C14H19ClO (P21/m) by r2SCAN+rVV10 → formation energy -0.17 eV per atom
Zn3SiGe2C3S3 (P31c) by LDA (remark: doubtful: it includes the strain energy of another functional's geometry) → formation energy -0.09 eV per atom
hexagonal Sc5Pb3 (P6_3/mcm), with r2SCAN cell and atomic positions by RPA → formation energy -0.55 eV per atom; vs lab value: formation enthalpy -490 kJ/mol (by direct synthesis calorimetry)
rhombohedral BiFeSc2O6 (R3) by r2SCAN+U → formation energy -2.64 eV per atom
rhombohedral TaMo2CrO6 (R3) by r²SCAN (remark: doubtful) → formation energy -2.05 eV per atom
monoclinic Sr3Bi3Ge3(OH)2Se9F (C2/m) by r2SCAN+rVV10 → formation energy -1.14 eV per atom
GdFeO3-type YTiO3 by r2SCAN+U → formation energy -3.60 eV per atom
monoclinic Y4GeSb2As (P2/m) by r2SCAN+rVV10 → formation energy -1.34 eV per atom
rhombohedral InF3 (indium fluoride) (R-3c) by r²SCAN → formation energy -2.80 eV per atom; vs lab value: formation enthalpy -3.0831 eV/atom (298 K)
tetragonal Na3MoO4 (I-42m) by PBEsol → formation energy -1.84 eV per atom
rhombohedral Zn3InAlSe5S (R3) by PET-OMat-S (machine-learned potential) → formation energy -0.71 eV per atom
cubic InYAuAg (F-43m) by r²SCAN → formation energy -0.62 eV per atom
cubic Hf2Pd (Fd-3m) by r²SCAN → formation energy -0.45 eV per atom
hexagonal FeN3O3Br (P6_3mc) by rVV10 → formation energy -0.38 eV per atom
monoclinic In4As3PS4 (Cm) by PET-OMAD-S (machine-learned potential) → formation energy -0.34 eV per atom
triclinic MgHgSe2 (P1) by r2SCAN+rVV10 → formation energy -0.80 eV per atom